Calculated properties

According to r2SCAN+rVV10, I41/amd HfSiO4(100) on Pnma SrH2(001) has a work of separation of 0.87 J/m², a shortest distance across of 1.96 Å and an interface dipole of 1.47 eV.

At the r²SCAN level, Sc4W2Zn3C3 (C2/c) shows a volume of 15.2 Å³ per atom.

At the r2SCAN+rVV10 level, Ba3IrZn (P21/m) shows a formation energy of -0.18 eV per atom.

According to r²SCAN, Ca5AgZn4 (P4/mmm) has a wavelength (dip in reflectance) of 600 nm and a reflectance (dip in reflectance) of 47 %.

According to r2SCAN+rVV10 with HSE06 band edges, trigonal SnS2(0001) with a cubic LaSb(100) overlayer (remark: this method failed a lab check: a barrier's change between two metals on one substrate) has an electron barrier of 0.22 eV and a hole barrier of 2.07 eV.

According to LDA, HfIrCoAl (F-43m) has a density of states within about 0.2 eV of the Fermi level of 0.655 states/eV per atom, a mean Fermi velocity of 3.144 10⁵ m/s, a spin polarisation near the Fermi level of -12.25 % and a largest spin moment on one atom of 0.569 μB.

According to r2SCAN+rVV10, Ba4SiAs4 (P-43n) (at 600 kelvin) has a frequency below which heat is carried (50%) of 23 cm-1 and a frequency below which heat is carried (90%) of 47 cm-1.

According to r2SCAN shifted to the HSE06 gap with spin–orbit coupling, BaBeTh2N4 (Cmcm) has a refractive index at long wavelengths of 2.53, an electronic permittivity of 6.40, a refractive index at 589 nm of 2.72, a birefringence at long wavelengths of 0.065, a birefringence at 589 nm of 0.150 and an onset of direct absorption at 1 per μm of 2.36 eV.

According to r2SCAN+rVV10, ordered Ca4As2.5P0.5 (I-4) has an electrons per atom (filled shells, As 4s) of 1.8, a band centre from the Fermi level (filled shells, As 4s) of -9.39 eV, an electrons per atom (filled shells, As 4p) of 4.8, a band centre from the Fermi level (filled shells, As 4p) of -1.22 eV, an electrons per atom (filled shells, P 3p) of 4.8 and a band centre from the Fermi level (filled shells, P 3p) of -1.19 eV.

At the r2SCAN+rVV10 with HSE06 band edges level, an orthorhombic LaYO3(100)/tetragonal AgAlS2(101) heterostructure shows a valence offset (film less substrate) of -1.54 eV and a conduction offset (film less substrate) of 1.63 eV.

At the r²SCAN level, Rb5Zr2F13 (C2/m) shows a mean Bader basin volume (Rb) of 25.8 Å³, a mean Bader basin volume (Zr) of 9.8 Å³ and a mean Bader basin volume (F) of 16.2 Å³.

According to r²SCAN, Mg2NiAl3 (P63/mmc) has a unscreened plasma energy of free electrons of 5.17 eV, a least unscreened plasma energy over polarisations of 4.44 eV, a lowest plasmon of 15.13 eV, a plasmonic quality −ε1/ε2 at 633 nm of 0.32, a sunlight absorbed by an opaque piece of 33 % and a daylight through a 10 nm film of 14 %.

According to HSE06 with spin–orbit coupling, holes in ZnBeS2 (Pmc21) has a highest power factor over relaxation time (300 K) of 5.9 ×10¹⁰ W/(m K² s), a highest power factor over relaxation time (600 K) of 22 ×10¹⁰ W/(m K² s) and a highest power factor over relaxation time (900 K) of 45 ×10¹⁰ W/(m K² s).

At the HSE06 with spin–orbit coupling level, free carriers (electrons) in O1-NiO2 (P-3m1) shows a highest power factor over relaxation time (300 K) of 23 ×10¹⁰ W/(m K² s), a highest power factor over relaxation time (600 K) of 65 ×10¹⁰ W/(m K² s) and a highest power factor over relaxation time (900 K) of 100 ×10¹⁰ W/(m K² s).

According to r²SCAN, portlandite Ca(OH)2 has an elastic constant C33 of 45.4 GPa, an elastic constant C44 of 12.5 GPa and an elastic constant C66 of 37.2 GPa. In experiments on Ca(OH)2 (P-3m1), the C33 is 32.6 GPa (portlandite), the C44 is 12 GPa (single crystal, Brillouin scattering) and the C66 is 35 GPa (single crystal, Brillouin scattering).

According to LDA, K2PbGeBr6 (R3) (at 6 GPa) (remark: without LO-TO splitting) has a highest zone-center phonon of 207 cm⁻¹.

At the r2SCAN+D3(BJ) level, monoclinic CBr4 (C2/c) shows a shortest distance from C to its first shell of neighbours of 1.938 Å and a longest distance from C to its first shell of neighbours of 1.951 Å.

According to r²SCAN, Ni5As (C2/m) has a mean Bader charge (Ni) of 0.02 e and a mean Bader charge (As) of -0.12 e.

According to r²SCAN, BaYb2Si3O10 (P21/m) has a largest spin moment within a sphere of 0.94 μB and a best other order less best altermagnet of -1.4 meV per magnetic atom.

At the PBEsol level, La2AuCuGe2 (P3m1) shows a lowest optical phonon at the zone centre (negative if imaginary) of 72.75 cm⁻¹.

According to r2SCAN with HSE06 band edges, a S_O center in CaNb2O4 (Pbcm) (Wyckoff 4d, x = 0.49, y = 0.64, z = 0.25, most favourable chemical potentials for this defect) (remark: further charges may be stable) has a formation energy with Fermi level at valence band top (charge -2) of 5.38 eV.

According to HSE06, Pb3HfTi2O9 (P4/mmm) (at 1.5 GPa) has a calculated smallest direct gap of 2.720 eV.

At the r²SCAN level, Ag5In2O6 (P-31m) shows an absorption of a small sphere in water (400 to 700 nm) of 9.5 μm²/μm³ and an absorption of a small sphere in water (700 to 1350 nm) of 7.0 μm²/μm³.

At the r2SCAN+rVV10 level, tetragonal XeIF7(112) covered by fcc Cu(110), fit 4 shows a shortest distance across of 1.95 Å and an interface dipole of -1.40 eV.

According to r²SCAN, N_i–S_O in m-HfO2 (remark: S_O–N_i(+8) may not be converged; S_O–N_i(+6) may not be converged; S_O–N_i can rearrange into a lower defect; a level of S_O–N_i may be missing) has a transition level above valence band (+8/+6) of -0.20 eV.

According to r²SCAN, La2Ir2Zn3 (C2/m) has a colour CIELAB (L*) of 76, a colour CIELAB (a*) of 1, a colour CIELAB (b*) of 3 and a colour CIELAB (C*) of 3.

At the r2SCAN+U+rVV10 level, Ni5(TeO3)4Br2 (C2/c) shows an exfoliation energy of 29.0 meV/Å².

At the SG4 level, LaScTa2O8 (C2) shows a volume of 12.3 Å³ per atom.

According to r²SCAN, AuInZrS3 (Cmcm) has a quadrupole coupling size (Zr) of 21.6 MHz and a highest NQR line (Zr) of 6.47 MHz.

At the r²SCAN level, CaSiO3 (C2/m) shows a volume of 12.1 Å³ per atom. Measurements on CaSiO3 (P-1) find a volume of 12.56 Å³/atom (diffraction).

At the r2SCAN+rVV10 with HSE06 band edges level, Na(110)/SrF2(111) shows an electron barrier of 1.64 eV.

According to HSE06 with spin–orbit coupling, the Hg0.0625Zn0.9375S0.875Se0.125/HgxZn1−xS (x = 0.125) heterojunction grown on ZnS(001) has an electron barrier from the first layer into the second of -0.170 eV, a hole barrier from the first layer into the second of 0.084 eV, a calculated first layer's gap of 2.851 eV and a calculated second layer's gap of 2.765 eV.